First-principles data

In the lab, Ga2Te5 (I4/m) shows a smallest direct gap of 1.36 eV (film, optical absorption corrected for scattering). According to HSE, Ga2Te5 (space group I4/m, tetragonal) (-1.2% biaxial strain parallel to (001)) has a computed band gap of 1.56 eV.

At the HSE level, CsKAsP2 (space group Fmmm, orthorhombic) shows a computed band gap of 1.28 eV.

According to HSE, HgZn2S3 (space group Fdd2, orthorhombic) has a computed band gap of 2.11 eV.

At the HSE level, Rb3CuMg2Cl9 (space group C2/m, monoclinic) shows a computed band gap of 2.33 eV.